Crystal & Symmetry & System & Theory & Remark & Highest optical phonon frequency at Γ [cm^-1] & measured \\
\hline
AuPt6Sb & Fm-3m, No. 225 & - & vdW-DF-C09 & without LO-TO splitting & 184 & - \\
IrGe2 & I4/mcm & - & HISS+SOC & without LO-TO splitting & 286 & - \\
InCl2Br & C2/m, No. 12 & applied [010]–[001] shear of +4.5% & r²SCAN+D3(BJ) & without LO-TO splitting & 283 & - \\
SnCu2P2 & P-3m1, No. 164 & - & SevenNet-0 (machine-learned potential) & without LO-TO splitting & 306 & - \\
CuSn2ZrN & P4/mmm, No. 123 & - & PET-OMAD-S (machine-learned potential) & without LO-TO splitting & 479 & - \\
Cu2SnTe3 & Imm2 & - & PET-MAD-S 1.6 (machine-learned potential) & without LO-TO splitting & 185 & - \\
ABW-type LiZnPO4·H2O & - & - & r²SCAN & without LO-TO splitting & 3650 & - \\
Cr4MgCu2S8 & R-3m, No. 166 & - & r²SCAN & without LO-TO splitting & 418 & - \\
CdRb2F4 & I4/mmm, No. 139 & - & r²SCAN & without LO-TO splitting & 429 & - \\
NpO5I & Pna2_1, No. 33 & - & r²SCAN & without LO-TO splitting & 838 & - \\
Ca2BiFeO6 & C2/m & - & r²SCAN+U & has imaginary modes; without LO-TO splitting & 647 & - \\
Ru3Ca2O8 & C2/m, No. 12 & - & PBEsol & without LO-TO splitting & 714 & - \\
Sc2Pd4ZnGa & P4/mmm & - & PBEsol & without LO-TO splitting & 253 & - \\
chalcopyrite zinc germanium diphosphide & - & under biaxial strain of -0.5% in the (001) plane & PBEsol & without LO-TO splitting & 389 & unstrained ZnGeP2 (I-42d): highest zone-centre phonon = 399 cm⁻¹ (optical phonon spectroscopy) \\
double perovskite barium ytterbium niobate & - & - & r²SCAN & has imaginary modes; without LO-TO splitting & 801 & - \\
MnOSe & Pnma & - & r²SCAN+rVV10 & without LO-TO splitting & 532 & - \\
Sn7SSe5Te & R3m, No. 160 & - & PET-OMAD-S (machine-learned potential) & without LO-TO splitting & 191 & - \\
InCu6Li & P-6m2, No. 187 & - & HSE06 & without LO-TO splitting & 343 & - \\
Ga3AgAs2S2 & P-4m2, No. 115 & fixed AgGa3As2Se2 cell & optB88-vdW & without LO-TO splitting & 288 & - \\
PtRu3 & Pm-3m, No. 221 & - & HSEsol & without LO-TO splitting & 199 & - \\
V2OF4 & C2/c, No. 15 & - & r²SCAN+U & without LO-TO splitting & 612 & - \\
CdZn3O4 & P-4m2 & - & vdW-DF2 & without LO-TO splitting & 484 & - \\
ordered Hf0.5Ti0.5O2 & P2/c, No. 13 & - & r²SCAN & without LO-TO splitting & 792 & - \\
Au4V & I4/mmm, No. 139 & under biaxial strain of +3% in the (001) plane & MACE-MPA-0 (machine-learned potential) & without LO-TO splitting & 190 & - \\